First-principles data

Within HSE12s, Cu$_{2}$TeI$_{6}$ (R-3, rhombohedral) is found to have a calculated smallest direct gap of 2.229 eV and a hole mass (harmonic mean over directions) of 0.791 m_e.

Tl$_{2}$SeCl$_{4}$Br$_{2}$ (I4/mmm, tetragonal) (under biaxial strain of -1.5% in the (001) plane) was studied in PBEsol, where its calculated smallest direct gap equals 2.202 eV.

cubic CdO2 (Pa-3) (-2.4% biaxial strain in the (110) plane) was studied in r²SCANh+SOC, where its calculated smallest direct gap equals 2.895 eV, its energy relative to the unstrained cell equals 7.643 meV/atom and its mean in-plane stress, positive in tension equals -4.095 GPa.

KRbAg$_{2}$O$_{4}$ (Amm2, orthorhombic) was studied in HSE06, where its calculated smallest direct gap equals 2.960 eV.

4H-tin(IV) sulfide (P6$_{3}$mc, hexagonal) (2 GPa) was studied in HSE06+D3(BJ), where its calculated smallest direct gap equals 2.308 eV. Experiment gives SnS2 (P-3m1) at ambient pressure a smallest direct gap of 2.88 eV (optical measurement).

Zn$_{3}$STe$_{2}$ (Cmc2$_{1}$, orthorhombic) was studied in SG4, where its calculated smallest direct gap equals 1.557 eV.

Within r2SCAN, Sr$_{10}$N$_{4}$SeS$_{3}$ (P1, triclinic) is found to have a calculated smallest direct gap of 1.198 eV.

Within r2SCAN, ordered In$_{0.25}$Al$_{0.75}$N (R3m, rhombohedral) (under biaxial strain of +1.2% in the (0001) plane) is found to have a calculated smallest direct gap of 1.780 eV.